C4H5N3O5 (space group Cmc21) was studied in DFT-HSE06, where its theoretical energy band gap equals 3.71 eV.
RbKPdCl4 (space group Pmmm, no. 47) was studied in DFT-HSE06, where its theoretical energy band gap equals 3.16 eV.
Experimentally, Bi4Si3O12 (I-43d) has an optical gap of 4.35 eV (single crystal, transmission cut-off wavelength). Within HSEsol, eulytite (Bi4Si3O12) is found to have a theoretical energy band gap of 5.36 eV.
Within HISS, Ti4TaCrC4 (space group P3m1) is found to have a theoretical energy band gap of 0.00 eV.
Within DD-r2SCANH with spin-orbit coupling, Cd3O2S (space group Cc) is found to have a theoretical energy band gap of 1.39 eV.
Sr6Te5Se (space group C2/m, no. 12) was studied in DFT-HSE06, where its theoretical energy band gap equals 2.49 eV.
CaY2ZrO6 (space group R3, no. 146) was studied in DFT-HSE06, where its theoretical energy band gap equals 6.23 eV.
C7F5N (space group Pc) was studied in HSEsol, where its theoretical energy band gap equals 4.83 eV.
Within DFT-HSE06, Ba3V2O7 (space group I4/mmm, no. 139) is found to have a theoretical energy band gap of 2.17 eV.
C18H24F12N8NiP2 (space group P-1, no. 2) was studied in DFT-HSE06, where its theoretical energy band gap equals 4.28 eV.
Zn4GaAl7 (space group P-3m1) was studied in DFT-r2SCAN, where its theoretical energy band gap equals 0.00 eV.
Within DFT-r2SCAN, BaLaAuSi3 (space group Fmmm, no. 69) is found to have a theoretical energy band gap of 0.00 eV.
Within DFT-HSE06, TcO3F (space group P21/c, no. 14) is found to have a theoretical energy band gap of 3.88 eV.
Within r2SCAN+D4, C12H8Br2AuN4 (space group P-1, no. 2) is found to have a theoretical energy band gap of 0.00 eV.
Within DFT-HSE06, danburite (CaSi2B2O8) is found to have a theoretical energy band gap of 7.68 eV.
YCr3Ni2 (space group P6/mmm, no. 191) was studied in DFT-PBEsol, where its theoretical energy band gap equals 0.00 eV.
Within rev-vdW-DF2, PtNO2F6 (space group Cmmm, no. 65) (at 6 GPa) is found to have a theoretical energy band gap of 0.00 eV.
TlSe-type KInS2 was studied in DFT-HSE06, where its theoretical energy band gap equals 3.24 eV.
K2LiOCl (space group P4/mmm) was studied in DFT-HSE06, where its theoretical energy band gap equals 3.67 eV.
Within DFT-HSE06, CsGdAuTe3 (space group Cmcm, no. 63) is found to have a theoretical energy band gap of 0.00 eV.
Within r2SCAN+SOC, TaSn2 (space group I4/mcm, no. 140) is found to have a theoretical energy band gap of 0.00 eV.
Within DFT-PBEsol, Sc3GaO (space group Pm-3m) is found to have a theoretical energy band gap of 0.00 eV.
Within r2SCAN+rVV10, BaPdBi (space group P63/mmc, no. 194) is found to have a theoretical energy band gap of 0.00 eV.
Within DFT-HSE06, Na3LiPb2O6 (space group C2/m) is found to have a theoretical energy band gap of 2.73 eV.